First-principles data

## antifluorite sodium sulfide
MACE-MPA-0+D3(BJ) (machine-learned potential) results
volume: 23 Å³/atom
lab value: volume = 23.39 Å³/atom (diffraction)